First-principles data

crystal, space group, case, theory, electronic specific-heat coefficient γ [mJ/(mol K²)], lab value
Ti2MoSe2Te4, P3m1, on the lattice of Ta2MoSe2Te4, PBEsol+DMFT, 10.125, -
tetragonal MnVBaP₂, "I4̄m2, #119", ε_biax = -1.5% in the (001) plane, PBEsol+DMFT, 31.380, -
Sc4FeRh3, I4/mmm, "(100) surface, 4.5 Å film", PBEsol+DMFT, 84.96, -
MgVN2, R-3m, "(11-20) surface, 4.3 Å film", PBEsol+DMFT, 7.420, -
orthorhombic Sn₂V, "Fddd, #70", -, PBEsol+DMFT, 7.446, -
RuCuO4, -, "(010) film, about 9 Å thick ({100} on the underlying tetragonal axes)", PBEsol+DMFT, 12.924, -
tetragonal FeMnV, "P4/nmm, #129", -, PBEsol+DMFT, 36.54, -
Ca2CrO4, I4/mmm, -, PBEsol+DMFT, 36.792, -
tetragonal CoTa₄Si, "I422, #97", "(100) slab, 12.2 Å slab", PBEsol+DMFT, 13.002, -
tetragonal TiGaO, "P4/nmm, #129", -, PBEsol+DMFT, 4.560, -
orthorhombic Rh₅CrV₂, "Amm2, #38", "Amm2 ordering, 50% unlike pairs", PBEsol+DMFT, 29.600, -
monoclinic In₂Ni₃Te₂, "C2/m, #12", ε_biax = +1.5% in the (100) plane, PBEsol+DMFT, 9.030, -
hexagonal Au₃Ni₂Y₃, "P6̄2m, #189", -, PBEsol+DMFT, 11.832, -
C40 TiSi₂, "P6₂22, #180", at 1.5 GPa, PBEsol+DMFT, 3.210, "TiSi2 (Fddd): Sommerfeld coefficient 3.36 mJ/(mol K²) (from 1.6 to 22 K, from the heat capacity, on a single crystal)"
VSn, P6/mmm, -, PBEsol+DMFT, 7.358, -
cubic Co₄AlTa, "F4̄3m, #216", -, PBEsol+DMFT, 24.330, -